Compound & Symmetry & Case & Theory & Remark & Result & experiment \\
\hline
Hg2CdS3 & Cmc21 & - & r2SCAN+rVV10 & - & lattice vibrational free energy at 50 K 27 meV/atom; lattice vibrational free energy at 100 K 19 meV/atom; lattice vibrational free energy at 200 K -9 meV/atom; lattice vibrational free energy at 298 K -48 meV/atom; lattice vibrational free energy at 600 K -209 meV/atom; lattice vibrational free energy at 1000 K -482 meV/atom & - \\
CaMg₂N₂ & P-3m1, #164 & - & DFT (r2SCAN) & - & modulus of elasticity in shear 82.2 GPa; elastic modulus 198 GPa; lateral contraction ratio ν 0.20; crystal density 2.97 g/cm³; bulk modulus −V(∂P/∂V) 110 GPa; universal anisotropy factor AU 0.61 & - \\
AgSb₅O₁₃ & Cmcm, #63 & - & DFT (r2SCAN) & - & silver 4d occupation number per atom 9.9; centroid of the occupied Ag 4d PDOS (E_VBM = 0) -0.51 eV; antimony 5s occupation number per atom 0.7; centroid of the occupied Sb 5s PDOS (E_VBM = 0) -9.13 eV; antimony 5p occupation number per atom 1.1; centroid of the occupied Sb 5p PDOS (E_VBM = 0) -5.62 eV & - \\
TiAl3-type Pd₃In & - & - & TASK & - & mean density of states in a window of roughly ±0.2 eV centred on EF 0.344 states/eV per atom; average Fermi velocity 7.578 10⁵ m/s & - \\
NaGdRhH6 & F-43m & - & DFT (r2SCAN) & - & hydrogen 1s occupation number per atom 1.2; mean energy of the filled hydrogen 1s states measured from the Fermi level -5.94 eV & - \\
AgCuAl₂S₄ & I-42m, #121 & at 5 GPa & SOGGA & - & mh* (harmonic average over directions) 0.530 mₑ & - \\
WTe₂ & R3m, #160 & - & HSE06+D3 & - & calculated Eg^dir 1.75 eV; calculated band gap in the presence of spin-orbit coupling 0.83 eV; crystal density 10.46 g/cm³; signed distance to the hull of all other phases (positive above) 15 meV/atom & WTe2 (1T' monolayer, Pmn21): band gap = 0.06 eV (monolayer, film, ARPES); WTe2 (orthorhombic, Pmn21): density = 9.43 g/cm³ (298 K) \\
amorphous As₀.₂Sb₀.₅S₀.₃ & - & - & r2SCAN+rVV10 & a learned potential made the glass & mass per unit volume 5.057 g/cm³; Young's modulus E 28.6 GPa; average coordination number 2.80; average bond length 2.645 Å; formation energy E_f -0.0166 eV atom⁻¹ & - \\
LaPdPtIn & P-6m2, #187 & - & DFT (r2SCAN) & - & lanthanum 5d occupation number per atom 2.1; mean energy of the filled lanthanum 5d states measured from the Fermi level -2.69 eV; lanthanum 4f occupation number per atom 0.2; mean energy of the filled lanthanum 4f states measured from the Fermi level -2.39 eV; palladium 4d occupation number per atom 9.3; mean energy of the filled palladium 4d states measured from the Fermi level -3.09 eV & - \\
HfIrIn₅ & P4/mmm, #123 & - & HISS & - & mean density of states in a window of roughly ±0.2 eV centred on EF 0.334 states/eV per atom; G_VRH 38.19 GPa; Young's modulus (Voigt–Reuss–Hill average) 102.2 GPa; elastic modulus C11 177.8 GPa; elastic modulus C12 57.47 GPa; elastic modulus C13 79.13 GPa & - \\
FeCl2 & C2/m & - & r2SCAN+U+rVV10 & - & magnetic moment 0.00 μB per atom & FeCl2 (R-3m): saturation moment per atom = 1.467 μB (single crystal, in a saturating field, 4.2 K, saturation magnetisation above the metamagnetic transition) \\
Tm5Co2Au & I4/mcm & (101) surface & DFT (r2SCAN) & - & WF 2.88 eV & - \\
SrTbCuS3 & Cmcm & - & DFT (r2SCAN) & - & me*[100] 0.38 mₑ; electron effective mass along the b axis 0.93 mₑ; c-axis electron effective mass 1.0 mₑ & - \\
ordered Mg₀.₅Zn₀.₅Te₀.₅Se₀.₅ & R3m, #160 & Mg vacancy & r2SCAN+rVV10 with HSE06 band edges & further charges may be stable & (2-/-) level relative to the valence band maximum 0.92 eV; (2-/-) level's depth below the conduction band minimum 1.62 eV & - \\
Fe₅Si & P-62m, #189 & +1% biaxial strain in (0001), no Poisson relaxation & DFT (PBEsol) & - & calculated band gap 0.00 eV & - \\
LiRhAl2 & R-3m & (11-20) surface & DFT (r2SCAN) & - & WF 3.85 eV & - \\
MgNi₂Al & P4/mmm, #123 & +2.25% strain applied along the [110] axis & HSE12s & - & cell volume per atom 12.8 Å³/atom & - \\
Sc2PdSi2 & C2/m & -1.2% uniaxial strain along [001] & DFT (PBEsol) & - & cell volume per atom 16.8 Å³/atom & - \\
Sr₃Bi₂Se₆ & R-3m, #166 & -1.5% strain along [1-100], no Poisson relaxation & HISS & - & calculated band gap 1.46 eV & - \\
SbTe & P-3m1, #164 & - & r2SCAN + SOC & The undoped crystal's own electrons and holes change the coefficient by 10 μV/K or more up to 10¹⁹ per cm³ at 300 K, up to 10²⁰ at 600 K and up to 10²⁰ at 900 K, and the second set's often at heavier doping and lower temperature too. Those values hang on the overlap, and on giving electrons and holes the same relaxation time. r2SCAN can close a real gap. HSE06 gives these bands no gap & ni at 300 K 1.8e+19 per cm³; ni at 600 K 3.6e+19 per cm³; ni at 900 K 6.8e+19 per cm³ & - \\
amorphous Si₀.₅₄H₀.₄₆ (ρ = 1.704 g/cm³) & - & - & r2SCAN+rVV10 & a learned potential made the glass & Young's modulus E 40.542 GPa; average coordination number 3.983; average bond length 2.348 Å; formation energy E_f 0.155 eV atom⁻¹; hydrostatic stress (compression positive) 0.326 GPa & - \\
Au₂CuAs & P4/mmm, #123 & - & PET-MAD-S 1.6 (machine-learned potential) & - & min. optical phonon freq. at Γ (imag. as negative) -49.09 cm^-1 & - \\
AgRu(PO₄)₂ & C2/m, #12 & 300 K & DFT (r2SCAN) & - & κL along a 2.8 W m⁻¹ K⁻¹; κL along b 4.3 W m⁻¹ K⁻¹; lattice thermal conductivity along the c axis 1.8 W m⁻¹ K⁻¹ & - \\
pyrite-type FeSe₂ & - & - & DFT (r2SCAN) & - & bulk modulus B0 124 GPa & FeSe2 (marcasite type (ferroselite), Pnnm): bulk modulus = 121.6 GPa (single crystal, 298 K, second-order Birch-Murnaghan fit to 46 GPa, X-ray diffraction under pressure) \\